First-principles data

r²SCAN run on La1 Pd1 Sn2 (Cmcm) (remark: has imaginary modes) finished: maximum imaginary frequency in the phonon spectrum (given as negative) = -14 cm-1, phonon cut-off frequency ν_max = 210 cm-1
r²SCAN+rVV10 run on Nd1 S6 Sm2 Tl3 (C2/m) (remark: 4f levels left out) finished: energy above the convex hull = 0.0 meV/atom, mass density = 6.38 g/cc, formation energy per atom including spin-orbit coupling = -1.662 eV atom⁻¹
r²SCAN+rVV10 run on F3 In1 Sn1 (Cm) finished: bulk modulus B = 11 GPa
r²SCAN run on Li6CeU2N6 (P-3) finished: Ce 5d PDOS per atom integrated over occupied states = 1.5, barycentre of the filled part of the Ce 5d band referenced to the Fermi energy = -3.98 eV, Ce 4f PDOS per atom integrated over occupied states = 1.1, barycentre of the filled part of the Ce 4f band referenced to the Fermi energy = -0.89 eV, U 6d PDOS per atom integrated over occupied states = 1.9, barycentre of the filled part of the U 6d band referenced to the Fermi energy = -4.39 eV
r²SCAN run on Pt2 Sc1 Y1 (P4/mmm) finished: mean Y Bader volume = 14.3 Å3, mean Sc Bader volume = 10.2 Å3, mean Pt Bader volume = 26.5 Å3
r²SCAN+rVV10 run on Ce2 Np1 S6 Tl3 (C2/m) (remark: One compound that might be among its lowest competing phases, CeNpS3 (from Alexandria, space group Pnma, with 20 atoms in its primitive cell), went uncalculated, so the energy above the hull may be too low) finished: energy above the convex hull = 2 meV/atom
r²SCAN+D3(BJ) run on Nb2TiSnS8 (P-1), +3% uniaxial strain along [001], other dimensions held finished: density of states within about 0.4 eV of the Fermi energy = 0.412 states/eV per atom, energy relative to the unstrained structure = 7.237 meV/atom, uniaxial stress (tension positive) = 3.652 GPa
r²SCAN+rVV10 run on C₁₈H₁₁BrCl₂N₂O (P1̄) finished: C 2p PDOS per atom integrated over occupied states = 2.6, DOS-weighted average of E − E_VBM over occupied C 2p states = -5.74 eV, H 1s PDOS per atom integrated over occupied states = 0.6, DOS-weighted average of E − E_VBM over occupied H 1s states = -6.94 eV, O 2p PDOS per atom integrated over occupied states = 3.9, DOS-weighted average of E − E_VBM over occupied O 2p states = -6.19 eV
r²SCAN run on Ba1 Gd2 O5 Pd1 (P4/mbm), (101) slab, Gd termination above 2 O, from the bulk band edges finished: surface electron affinity χ = 1.61 eV
r²SCAN run on Al5P3Se3 (Pmm2) finished: vibrational free energy at 50 K = 49 meV/atom, vibrational free energy at 100 K = 46 meV/atom, vibrational free energy at 200 K = 33 meV/atom, vibrational free energy at 298 K = 11 meV/atom, vibrational free energy at 600 K = -95 meV/atom, vibrational free energy at 1000 K = -295 meV/atom
rMS-RPBEl run on Al5 As1 N1 P3 (Imm2), (100) slab, film thickness 5.6 Å finished: surface energy per unit area = 0.90 J/m²
r²SCAN run on Ag2BiSbSe4 (I-4m2), 121Sb Mössbauer spectrum finished: isomer shift at Sb nuclei (InSb standard) = -6.29 mm/s, electric field gradient asymmetry η at the antimony nucleus = 0.00